{"compound": "GaBAs2", "space_group": "R3m", "method": "AM05", "volume [Å³/atom]": 18.0}
{"compound": "tetragonal MnNaO2", "space_group": "#88", "method": "DFT (PBE)", "formation energy [eV/atom]": -1.66}
{"compound": "BAs:Be (N_Be = 10^18.6 cm⁻³, T_growth = 900 °C, anion share = 0.4)", "method": "VASP (PBEsol with hybrid band edges)", "remark": "in holes, at the solubility limit", "log10 of the doping limit per cm³": 19.22}
{"compound": "orthorhombic Sn2In5Rh3", "space_group": "#69", "system": "(010) surface", "method": "r2SCAN meta-GGA", "surface energy [J/m2]": 1.01}
{"compound": "fluorite PaO2", "experimental value": "volume = 14.00 Å³/atom (diffraction)", "method": "r2SCAN meta-GGA", "volume [Å³/atom]": 13.4}
{"compound": "NiTeI", "space_group": "P42/mmc", "method": "r2SCAN meta-GGA", "volume [Å³/atom]": 26.9}
{"compound": "tetragonal Au2LaB2", "space_group": "#139", "method": "PET-OMat-S (machine-learned potential)", "volume [Å³/atom]": 16.1}
{"compound": "Re2S3Se", "space_group": "P3m1", "method": "PBE+D3(BJ)", "density of states within about 0.2 eV of the Fermi level [states/eV per atom]": 0.791, "shear modulus (Hill average) [GPa]": 30.08, "Young's modulus (Hill average) [GPa]": 75.14, "elastic constant C11 [GPa]": 104.9, "elastic constant C12 [GPa]": 15.26, "elastic constant C13 [GPa]": 33.92}
{"compound": "monoclinic Mn3Co2LiO8", "space_group": "#12", "system": "double counting: following, kelvin: 600", "method": "PBEsol+DMFT at 600 K", "magnetic ions' share of the states at the poorer edge of the gap by DMFT, taken as 0 if there is no gap or a wide band sets it [%]": 8}
{"compound": "B1 SrSe", "method": "PET-OMAD-S (machine-learned potential)", "shear modulus (Hill average) [GPa]": 26.73, "Young's modulus (Hill average) [GPa]": 65.73, "elastic constant C11 [GPa]": 98.92, "elastic constant C12 [GPa]": 11.27, "elastic constant C44 [GPa]": 18.98, "Poisson's ratio (Hill average)": 0.229}
{"compound": "AgScO2", "space_group": "P63/mmc", "system": "on the lattice of AgGaO2", "method": "r2SCAN meta-GGA", "hole mass (harmonic mean over directions) [m_e]": 0.772}
{"compound": "orthorhombic V2C", "space_group": "#58", "method": "phonons alone in PBEsol, at 300 K", "mean free path of electrons at 300 K [nm]": 6.4}
{"compound": "rhombohedral YKS2", "space_group": "#166", "system": "at 6 GPa", "experimental value": "YKS2 (α-NaFeO2 type, R-3m) at ambient pressure: a = 4.022 Å (X-ray diffraction)", "method": "DFT (PBEsol)", "lattice constant a [Å]": 3.870, "lattice constant c [Å]": 20.87, "density [g/cm³]": 3.535, "mean distance to the nearest neighbour [Å]": 2.759, "shortest distance from S to its first shell of neighbours [Å]": 2.679, "longest distance from S to its first shell of neighbours [Å]": 2.679}
{"compound": "monoclinic BiCa2TlO6", "space_group": "#14", "method": "r2SCAN meta-GGA", "volume [Å³/atom]": 13.8}
{"compound": "trigonal Hg2Ag2LaCs", "space_group": "#164", "method": "r2SCAN meta-GGA", "net magnetic moment [μB/atom]": 0.00}
{"compound": "LuGaWO6", "space_group": "P312", "method": "HSE06 hybrid DFT", "calculated least direct gap [eV]": 4.39}
{"compound": "tetragonal Al2NaGe", "space_group": "#129", "method": "r2SCAN meta-GGA", "volume [Å³/atom]": 19.7}
{"compound": "tetragonal MnBaGe", "space_group": "#129", "method": "DFT (PBE)", "density [g/cm³]": 4.93, "energy above competing phases [meV/atom]": 108, "cohesive energy [eV/atom]": 3.48, "states at Fermi level [per eV per atom]": 0.44}
{"compound": "orthorhombic TiYB4", "space_group": "#55", "method": "r2SCAN meta-GGA", "formation energy [eV/atom]": -0.76}
{"compound": "hexagonal Ni3GeTe2", "space_group": "#194", "method": "r2SCAN+rVV10", "formation energy [eV/atom]": -0.26}
{"compound": "Hf2Mo3C4", "space_group": "C2/m", "method": "DFT (PBEsol)", "formation energy [eV/atom]": -0.50}
{"compound": "ScPd2Al3", "space_group": "P6/mmm", "method": "r2SCAN meta-GGA", "remark": "the magnetic order is undecided", "largest atomic moment [μB]": 0.09, "magnetisation [T]": 0.01, "size of the spin polarisation at Fermi level [%]": 17, "lead of parallel spins over the best other order [meV per magnetic atom]": 3}
{"compound": "hexagonal ZnMg7", "space_group": "#187", "method": "DFT (PBEsol)", "volume [Å³/atom]": 21.1}
{"compound": "TaFe5Al2", "space_group": "I41md", "method": "r2SCAN meta-GGA", "formation energy [eV/atom]": -0.14}